Simulation summary

Calculations on KVO3 (space group Pbcm, #57) with DFT (r2SCAN) yield a crystallographic density Dx of 2.93 g/cc, an E_hull (compound itself excluded from the hull) of -19 meV per atom and an energy of cohesion of 5.35 eV per atom. Experiment gives KVO3 (Pbcm) a density of 2.848 g/cm³ (orthorhombic, calculated from measured cell, X-ray density).

With hybrid DFT (HSE06), we obtain for LiC6I (space group P3m1) a calculated smallest direct band-gap energy Eg,dir of 0.19 eV.

With PBE+D3(BJ), we obtain for a freestanding sheet of Sb2Se2Te (space group R-3m, #166) (3-layer) an energy of cleavage of 0.44 J/m2.

With r²SCAN, for one domain at 0 K, we obtain for KBi3O6 (space group R3, #146) a magnitude of the longitudinal piezoelectric coefficient d33 along c of 42.8 pC/N.

Calculations on RhTeCl (space group C2/m) with r²SCAN+rVV10 yield an electron effective mass for density of states calculations of 0.90 m_e, a lightest principal electron mass of 0.35 m_e, an electron effective mass in the heaviest direction of 0.79 m_e, an energy separation to the next conduction band at the CBM of 1.32 eV, a hole density-of-states effective mass of 3.56 m_e and a hole effective mass in the lightest direction of 0.87 m_e.

Calculations on zinc-blende CdTe (space group F-43m) with DFT (r2SCAN) yield a V/N of 35.0 Å3/atom. Experimentally, it has a volume of 34.01 Å³/atom (diffraction).

With DFT-PBEsol, we obtain for Hf3CdC (space group Pm-3m, #221) an electron-phonon resistivity at 300 K along the direction of highest conductivity of 27.27 micro-ohm cm, a maximum-to-minimum directional resistivity ratio of 1.00 and a resistivity of a square wire of width 8 nm at 300 K of 42.3 micro-ohm cm.

With vdW-DF3-opt2, we obtain for β-ZrNI an energy barrier for interlayer sliding of 1.07 meV Å⁻² and a sliding energy barrier (higher value if there are two interlayer gaps) of 1.07 meV Å⁻².

With DFT-PBE, we obtain for the (100) surface of Ga2AlAsSb2 (space group Imm2, #44) (4.3 Å slab) a surface energy σ of 0.42 J/m2.

With DFT (r2SCAN), we obtain for Na3Ti2Si2O8(PO4) (space group Cc, #9) a clamped-ion dielectric permittivity ε(∞) of 3.32, a minimum optical phonon frequency at q = 0 of 58 cm-1, an ω_max(Γ) with LO–TO splitting of 1173 cm-1 and a mean polar phonon frequency of 199 cm-1.

With DFT-PBEsol, we obtain for cubic perovskite KTaO3 ((001) in-plane biaxial strain of -0.75%) a calculated smallest valence-to-conduction band gap at the same k-point of 2.714 eV. In experiments on unstrained KTaO3 (Pm-3m), the smallest direct gap is 4.15 eV (295 K, spectroscopic ellipsometry).

With DFT-PBEsol, we obtain for TiRu3Al2 (space group P-3m1) a ΔHf of -0.72 eV per atom.

Calculations on a freestanding sheet of Sb2SSeTe (space group R3m, #160) (1 monolayer) with DFT (LDA) yield an energy of cleavage of 0.42 J/m2.

With r²SCAN+rVV10, we obtain for C2I (space group P2/c, #13) a crystallographic density Dx of 4.31 g/cc, an energy of cohesion of 5.59 eV per atom and a density of states at the Fermi level of 0.183 per eV per atom.

With DFT (r2SCAN), we obtain for LiHB2O4 (space group P1, #1) a net magnetic moment μ of 0.00 μB/atom.

Calculations on NaLaZn2Ge2 (space group P-3m1, #164) with DFT (r2SCAN) yield a crystallographic density Dx of 5.64 g/cc, an energy of cohesion of 3.12 eV per atom and a density of states at the Fermi level of 0.12 per eV per atom.

Calculations on TaTiC2 (space group P4/mmm, #123) (1:1 superlattice) with DFT (LDA) yield a DOS near EF (about ±0.4 eV) of 0.286 states/eV per atom.

With PET-OMat-S (machine-learned potential), we obtain for rhombohedral Al4C3 (space group R-3m, #166) (+0.75% uniaxial strain parallel to [0001]) an E(ε) − E(0) of 0.643 meV per atom and a uniaxial tensile stress (negative in compression) of 2.444 GPa.

With DFT-PBEsol, we obtain for rock-salt CaS (space group Fm-3m) (-0.75% biaxial strain in the (001) plane) a bulk modulus of 65 GPa. Experimentally, unstrained CaS (Fm-3m) has a bulk modulus of 64 GPa.

With DFT-PBEsol, we obtain for rock-salt NaCl (space group Fm-3m) (+1.5% biaxial strain in the (001) plane, other dimensions held) an E(ε) − E(0) of 1.146 meV per atom and an average in-plane stress (σxx + σyy)/2 (tensile > 0) of 0.929 GPa.

Calculations on Pb2SnF6 (space group P2/c, #13) with r²SCAN+rVV10 (remark: without LO-TO splitting) yield a maximum zone-center phonon frequency (no LO-TO splitting) of 440 cm-1.

Calculations on Li3TaO4 (space group Pmn2_1, #31) with hybrid DFT (HSE06) yield a V/N of 11.3 Å3/atom. When Li3TaO4 (C2/c) is measured, the volume is 9.43 Å³/atom (293 K, diffraction).

With PET-OMat-S+D3(BJ) (machine-learned potential), we obtain for a freestanding sheet of Mo2S3Se (space group C2/m, #12) (1 monolayer) an energy of cleavage of 0.50 J/m2.

Calculations on Th2V2Fe15 (space group R-3m, #166) with the learned potential PET-OMATPES, at its own relaxed structure and not DFT's yield a mean atomic volume of the MLFF-optimized structure of 14.22 Å3/atom, a MLIP formation energy (MLIP-relaxed structures) of -0.012 eV per atom and a ΔE_MLIP vs. competing phases (all phases MLIP-relaxed) of 29 meV per atom.

With DFT-PBE, we obtain for RhNiAl2 (space group P4/mmm, #123) a frequency of the lowest Γ-point optical mode (negative values denote imaginary frequencies) of 145.7 cm-1.

With r²SCAN+rVV10, we obtain for the (100) surface of rocksalt SnSe a surface ionization potential of 4.02 eV. In experiments on SnSe (orthorhombic (GeS-type, Pnma)), the surface ionisation energy is 4.92 eV ((100) face, XPS secondary cut-off).

Calculations on LuB2 (space group P6/mmm, #191) (using the MgB2 cell parameters) with DFT (r2SCAN) yield a phonon-limited basal-plane resistivity at 300 K of 6.387 micro-ohm cm, a 300 K lattice-scattering resistivity along c of 7.594 micro-ohm cm, an electron-phonon coupling parameter of 0.329 and an electron mean free path λ (300 K) of 16.11 nm.

With DFT-PBEsol, we obtain for cubic BAs (-1.5% uniaxial strain parallel to [110]) a calculated band gap of 0.91 eV. As measured, unstrained BAs (zincblende, F-43m) has a band gap of 1.82 eV.

With r²SCAN+rVV10, we obtain for Ba3CuO2F4 (space group P21/m) a crystallographic density Dx of 5.09 g/cc, an E_hull (compound itself excluded from the hull) of 141 meV per atom and an energy of cohesion of 5.16 eV per atom.

With the Bethe-Salpeter equation (on r²SCAN's bands), we obtain for Hf2TiGeO8 (space group I-4, #82) (gap: G0W0) an Eb^BSE (lowest singlet exciton) of 1.043 eV, a splitting between the lowest singlet and the lowest bright exciton of 0.000 meV, an offset above S1 of the lowest singlet exciton that is not optically dark of 0.000 meV, a total oscillator strength per unit volume of the lowest-energy bright exciton of 0.18 per nm³, a first bright exciton's oscillator strength in its most strongly absorbed polarisation of 0.3 per nm³ and an exciton singlet–triplet splitting of 144.1 meV.

With DFT-PBEsol, we obtain for ZnSiO3 ilmenite a bulk modulus of 206 GPa. Experiment gives it a bulk modulus of 216 GPa (ilmenite, static compression XRD).

Calculations on zinc-blende ZnSe (space group F-43m) (at 1 GPa) with GW (G₀W₀@PBE) yield a calculated smallest valence-to-conduction band gap at the same k-point of 2.193 eV. Experimentally, ZnSe (zincblende, F-43m) at ambient pressure has a band gap of 2.67 eV.